MACE-MPA-0 (machine-learned potential) predicts that Fe3Al2Pb (P-6m2, #187) has a wavenumber of the lowest-lying optical phonon at the Brillouin zone centre (negative if imaginary) of 101.0 cm^-1. r²SCAN gives Hf5ZrCo6 (Immm, #71) a Hf spin moment magnitude (with SOC) of 0.19 μB, a Zr spin moment magnitude (with SOC) of 0.20 μB, a Co spin moment magnitude (with SOC) of 1.45 μB and a net spin moment with SOC of 5.81 μB per formula unit. r2SCAN+rVV10 predicts that Rb2K2OBr2 (I4/mmm, #139) has an elastic shear modulus of 8 GPa and a modulus of elasticity in tension of 22 GPa. r²SCAN predicts that Nb5Cu4Si4 (I4/m, #87) has a phonon cutoff energy of 53 meV. HSE06 predicts that Ba2Ag2SeTeF2 (P4mm) has a lattice parameter a of 4.451 Å, a length of lattice vector c of 9.672 Å, a density of 6.369 g cm⁻³ and an average nearest-neighbour interatomic distance of 2.739 Å. r²SCAN gives CaSiO3 (C2/m) an elastic constant C46 of 4.4 GPa. r2SCAN+U gives Li2Co(PO4)F (Pnma, #62) a shortest P–O bond length of 1.52 Å, a shortest Li–F bond length of 1.87 Å, a shortest Li–O bond length of 2.00 Å and a shortest Co–O bond length of 2.03 Å. r2SCAN+U predicts that Ca2VO4 (I-42d, #122) (at 600 K) has an isochoric heat capacity per unit volume of 2.59 MJ/(m³ K). TM predicts that KLaTi2O6 (C2/m, #12) has a calculated largest spacing between adjacent energy levels near the Fermi level of 3.556 eV and a calculated E_LUMO − E_HOMO of 3.556 eV. r²SCAN predicts that FePd4In (C2/m, #12) has an elastic constant C44 of 49.5 GPa, an elastic constant C55 of 30.8 GPa, an elastic constant C66 of 59.3 GPa, an elastic constant C15 of 18.5 GPa, an elastic constant C25 of -30.7 GPa and an elastic constant C35 of -10.1 GPa. r²SCAN gives Nb4VIr5 (P4/mmm, #123) a calculated energy band gap of 0.00 eV. In the lab, GaSb (F-43m) shows a highest zone-centre phonon of 226 cm⁻¹ (by Raman scattering, on a bulk sample). vdW-DF2 predicts that zinc-blende GaSb (F-43m) (+6.75% shear strain between [110] and [001]) (remark: without LO-TO splitting) has a top zone-centre optical mode of 191 cm^-1. PBEsol gives LaScTa2O8 (C2, #5) (-3% biaxial strain in the (100) plane, other dimensions held) a wavenumber of the lowest-lying optical phonon at the Brillouin zone centre (negative if imaginary) of 97.85 cm^-1, a direction-averaged optical dielectric constant of 5.210 and a direction-averaged n(0) of 2.283. r²SCAN predicts that Sc2RuZn3 (R-3m, #166) has a magnetic moment of 0.00 μ_B/atom. PBEsol gives ordered Mg0.2Hg0.8Se0.8Te0.2 (I-4m2, #119) a wavenumber of the lowest-lying optical phonon at the Brillouin zone centre (negative if imaginary) of 15.98 cm^-1. r²SCAN gives Sr2ScTeO6 (R-3, #148) a ρλ along the worst axis of 28.2 ×10⁻¹⁶ Ω m².